DFT results

MACE-MPA-0 (machine-learned potential) run on GaBAs2 (R3m), under 7.5 GPa pressure finished: volume per atom = 17.2 Å³ per atom
PBEsol run on Hf2TiPd4P4 (Pm) finished: volume per atom = 15.7 Å³ per atom
PBEsol run on LaNi4Sn (Cmmm) finished: volume per atom = 15.5 Å³ per atom
PET-OMat-S (machine-learned potential) run on chalcopyrite MgSiAs2 (I-42d) finished: volume per atom = 24.1 Å³ per atom
LDA run on wurtzite MgSe (P6_3mc), uniaxially strained by +0.75% along [1-100] finished: volume per atom = 25.3 Å³ per atom
r2SCAN run on Zr2As2TeS (Imm2) finished: volume per atom = 21.3 Å³ per atom
r2SCAN+U run on CsLiMoF6 (C2) finished: volume per atom = 18.1 Å³ per atom
MS-B86bl run on Ca2PtNiGe2 (P-4m2) finished: volume per atom = 20.6 Å³ per atom
r2SCAN run on KTl2NpF8 (I-4m2) finished: volume per atom = 18.3 Å³ per atom
r2SCAN+U+rVV10 run on TlCoScCl6 (C2) finished: volume per atom = 27.4 Å³ per atom
rVV10 run on LaFAt2 (R3m) finished: volume per atom = 33.2 Å³ per atom
PBEsol run on BaPdCd (P4/nmm) finished: volume per atom = 26.7 Å³ per atom
r2SCAN+U run on Na2InCrO4 (P2/m) finished: volume per atom = 11.3 Å³ per atom
HSE06 run on B4C (Cm) finished: volume per atom = 7.2 Å³ per atom
PBEsol run on CsNaTe (P-6m2) finished: volume per atom = 41.5 Å³ per atom
r2SCAN run on Na2PbGeBr6 (R3), at 3 GPa finished: volume per atom = 28.3 Å³ per atom
r2SCAN run on CuAu5 (C2/m) finished: volume per atom = 16.7 Å³ per atom
PBEsol run on CaO2 (I4/mmm) finished: volume per atom = 11.9 Å³ per atom
HISS run on Y4Ru3Pd (P4/mmm) finished: volume per atom = 19.8 Å³ per atom
r2SCAN+rVV10 run on Pb3SbCl3 (P2_1/m) finished: volume per atom = 32.3 Å³ per atom
r2SCAN run on SrNb3F9 (P-1) finished: volume per atom = 14.7 Å³ per atom
r2SCAN+U run on NiAlF5 (Immm) finished: volume per atom = 11.3 Å³ per atom
LDA run on CaZnIn (I4/mmm) finished: volume per atom = 23.2 Å³ per atom
PBEsol run on D019 Fe3Ga, uniaxially strained by +2% along [0001] finished: volume per atom = 11.7 Å³ per atom; vs lab value: unstrained Fe3Ga (Pm-3m): volume = 12.45 Å³/atom (diffraction)
SCAN+rVV10 run on Al4Si (I4/m) finished: volume per atom = 15.6 Å³ per atom
HSE06 run on NpPt (Cmcm), under biaxial strain of +1% in the (001) plane finished: volume per atom = 23.7 Å³ per atom
r2SCAN+rVV10 run on Al6AsP5 (C2) finished: volume per atom = 20.8 Å³ per atom
r2SCAN+D3(BJ)-ATM run on ZnCd2C3N6 (C2/m), under biaxial strain of +1% in the (010) plane finished: volume per atom = 12.3 Å³ per atom
r2SCAN run on Ba2TmNbO6 (Fm-3m) finished: volume per atom = 14.8 Å³ per atom
PET-MAD-S 1.6 (machine-learned potential) run on ScLa2Zn3 (P4/mmm) finished: volume per atom = 23.3 Å³ per atom
r2SCAN run on CaAl2O4 (P21/c) finished: volume per atom = 12.5 Å³ per atom; vs lab value: volume = 12.73 Å³/atom (diffraction)
r2SCAN+rVV10 run on C10H8Cl2Cu2N2 (P-1) finished: volume per atom = 11.1 Å³ per atom; vs lab value: volume = 11.92 Å³/atom (293 K, diffraction)